Simulation summary

LaY₂ScSe₄ in No. 10 by r2SCAN => average Bader charge of La 1.49 e, average Bader charge of Y 1.71 e, average Bader charge of Sc 1.56 e, average Bader charge of Se -1.61 e
Ba₂Ag₂TeSF₂ in No. 99 by HSE06 => calculated energy band gap 2.25 eV
MnRh₈Pt₂ in No. 12 by r2SCAN => average volume per atom 14.0 Å3/atom
CaGeS₂ in No. 26 by r2SCAN => calculated energy band gap 0.84 eV
B3N2P in I-4m2 by PBEsol => conduction-band effective mass 0.41 m₀
MnTe in No. 194 by PBEsol => density 7.173 g/cc [measured: MnTe (hexagonal, P63/mmc): density 6 g/cm³ (298 K)]
LuMn₂B₆ in No. 71 by r2SCAN => density of states N(E) averaged over approximately E_F ± 0.2 eV 0.326 states/eV per atom, spin polarization near the Fermi level -18.18 %, largest on-site spin moment 1.729 μB
(001) β-AgCuPO₄ surface, outermost layer Ag, subsurface O, from the bulk band edges by HSE06 => surface electron affinity 3.82 eV
K₂CePa₂Se₆ in No. 12 by r²SCAN+rVV10 => convex hull distance ΔE_hull 58 meV atom⁻¹, cohesive energy 5.01 eV per atom, density 5.31 g/cc, formation energy E_f calculated with spin–orbit coupling (SOC) -1.717 eV per atom
KAsOF₄ in No. 14 by r²SCAN shifted to the HSE06 gap => n(0) 1.47, ε_∞ 2.16, index of refraction n for 589 nm light 1.48, long-wavelength birefringence 0.027, birefringence at a wavelength of 589 nm 0.027, Abbe value 87
bilayer with PtTeS on top of titanium nitride bromide by HSE06 with r²SCAN's spin-orbit shift => calculated energy gap of TiNBr 1.597 eV, calculated energy gap of PtTeS 1.230 eV
Y₂Ni₂Te in No. 187, (0001) biaxial strain, ε = +1% by r2SCAN => average volume per atom 22.5 Å3/atom
Tl₄Pu₃ZrS₈ in No. 166 by r²SCAN+rVV10 => mean Bader basin volume V_Bader of Tl 29.6 Å³, mean Bader basin volume V_Bader of Pu 20.7 Å³, mean Bader basin volume V_Bader of Zr 13.2 Å³, mean Bader basin volume V_Bader of S 27.5 Å³
Pd₈Bi₄Se in No. 25 by r2SCAN => resistivity–mean free path product along the worst axis 48.6 ×10⁻¹⁶ Ω m²
Al2NbVTe6 in P1 by r²SCAN+rVV10 => density 5.47 g/cc, E_hull (compound itself excluded from the hull) 58 meV atom⁻¹, cohesive energy 3.92 eV per atom, electronic density of states at the Fermi level N(E_F) 0.21 per eV per atom
fluorite CaF₂, vanadium incorporated on the Ca sublattice by DD-RSH-CAM => E_CBM - E(+3/+2) 11.37 eV, E(+2/+1) - E_VBM 3.92 eV, E_CBM - E(+2/+1) 9.42 eV, E(+1/0) - E_VBM 7.90 eV, E_CBM - E(+1/0) 5.44 eV
cubic yttrium monoselenide (100)/body-centered tetragonal indium (101) by r²SCAN+rVV10 => ideal work of separation 1.02 J/m2, shortest film–substrate distance 3.16 Å, contact potential difference Φ(YSe) − Φ(In) -1.10 eV
RbInW₂O₈ in No. 164, P(O) (1-fold site), with 4.17% phosphorus by HLE17 => total spin magnetic moment of the cell 1 μB, largest on-site spin moment 0.476 μB
NaInS₂ in No. 166 by r2SCAN => average volume per atom 21.0 Å3/atom [measured: volume 20.76 Å³/atom (diffraction)]
BaTcO₃ in No. 221 by r2SCAN => shear modulus 104 GPa, elastic modulus (E) 263 GPa
C49 TiSi2 in Cmcm by r2SCAN => density of states N(E) averaged over approximately E_F ± 0.2 eV 0.246 states/eV per atom
Ra₂ReF₈ in No. 12 by r2SCAN => convex hull distance ΔE_hull 53 meV atom⁻¹, cohesive energy 4.90 eV per atom, density 6.09 g/cc, formation energy E_f calculated with spin–orbit coupling (SOC) -3.305 eV per atom
NbCoMo₄ in No. 65, using the NbWMo₄ cell parameters by PBEsol => minimum optical phonon frequency ω_min at the Γ point (imaginary modes negative) 131.8 cm-1
ordered PbTi₀.₅Zr₀.₅O₃ in No. 99 by PBEsol => calculated direct gap E_g,dir 2.080 eV